DFT results

Crystal  Space group  System  Theory  Remark  Largest spin moment on one atom [μB]  measured
layered LiCrO2  R-3m  +0.8% uniaxial strain along [0001]  HSE03  not the ground state  2.869  unstrained LiCrO2 (R-3m): ordered moment 2.68 μB (for Cr, neutron diffraction)